At the r2SCAN level, BaNi5P2 (Immm) shows an interband ε2 (3 eV) of 8.9 and an interband ε2 (5 eV) of 5.0.
According to HSE06, the F_O–O_i center in ordered Hf0.5Zr0.5O2 (No. 7) (alloy in an ordered configuration) (remark: F_O–O_i(-1) has rearranged away from the named sites) has a binding energy (positive if they attract) (F_O(+1) + O_i(-2) → F_O–O_i(-1)) of 0.98 eV.
According to r2SCAN+rVV10, cubic RuAl (110) with a trigonal PtSe2 (0001) overlayer, coincidence cell 3 has a work of separation of 1.69 J/m², a shortest distance across of 2.38 Å and a contact potential of 0.156 eV.
According to r2SCAN+rVV10 with HSE06 band edges, a trigonal Sc2C (0001)/cubic CaS (100) stack (remark: this method failed a lab check: a barrier's change between two metals on one substrate) has an electron barrier of 0.175 eV and a hole barrier of 3.22 eV.
According to r2SCAN, CuNiSbSe3 (No. 19) has an energy above hull of 18 meV/atom, a cohesive energy of 3.39 eV/atom, a density of 6.19 g/cm³ and a formation energy with spin-orbit coupling of -0.273 eV/atom.
At the HISS level, a neutral Al-on-Fe antisite in FeAl5 (I4/mcm) (24-atom cell) shows a density of states within about 0.4 eV of the Fermi level of 0.241 states/eV per atom.
At the r2SCAN+rVV10 with HSE06 band edges level, the Er_Tb defect in Sr2TbAlSe5 (No. 36) (Δμ at the growth limit of lowest defect ΔHf) shows a formation energy with Fermi level at valence band top (charge +2) of 0.71 eV, a formation energy with Fermi level at valence band top (charge +1) of 0.01 eV and a formation energy with Fermi level at valence band top (charge 0) of 0.01 eV.
At the r2SCAN+rVV10 level, InI (No. 63) shows a volume of 36.0 Å³ per atom. In experiments on it, the volume is 37.35 Å³/atom (diffraction).
At the r2SCAN level, FeNi2Zn (No. 47) shows a mean Bader basin volume (Fe) of 10.7 Å³, a mean Bader basin volume (Ni) of 12.0 Å³ and a mean Bader basin volume (Zn) of 11.2 Å³.
According to r2SCAN+rVV10, rhombohedral SrCN2 (01-12) with a hexagonal Pd2Si (10-10) overlayer (remark: this method failed a lab check: work of separation) has a work of separation of 0.76 J/m².
At the r2SCAN level, ZnInAl (No. 6) shows a volume of 20.2 Å³ per atom.
At the r2SCAN level, monoclinic KHoW2O8 (absolute temperature 600 K) shows a frequency below which heat is carried in 100 nm grains (50%) of 64 cm-1 and a frequency below which heat is carried in 100 nm grains (90%) of 629 cm-1.
According to r2SCAN+U+rVV10, Cs3MoBr6 (No. 14) has a net moment of 0.00 μB per atom.
According to r2SCAN+rVV10, Cd(0001) on Mo2C(110) (ζ-Fe2N structure) has a work of separation of 2.45 J/m², a work of adhesion (at most twice the metal's surface energy) of 0.92 J/m², a contact angle of 0 degrees and a spacing of 1.94 Å.
At the r2SCAN level, LaMg2N2 (No. 164) shows a field gradient Vzz (La) of -15.3 ×10²¹ V/m², a field gradient's asymmetry (La) of 0.00, a quadrupole coupling size (La) of 76.3 MHz, a highest NQR line (La) of 16.3 MHz, a field gradient Vzz (Mg) of 1.04 ×10²¹ V/m² and a field gradient's asymmetry (Mg) of 0.00.
At the r2SCAN with HSE06 band edges level, the Zn_Cu defect in LiCuO (No. 139) shows a zero phonon line (hole capture at charge 0) of 1.59 eV, a relaxation energy (hole capture at charge 0) of 0.66 eV, a mean phonon energy (hole capture at charge 0) of 33 meV, a classical barrier to nonradiative capture (hole capture at charge 0) of 0.32 eV, an emission peak if radiative (hole capture at charge 0) of 0.93 eV and an emission width at 300 K (hole capture at charge 0) of 0.46 eV.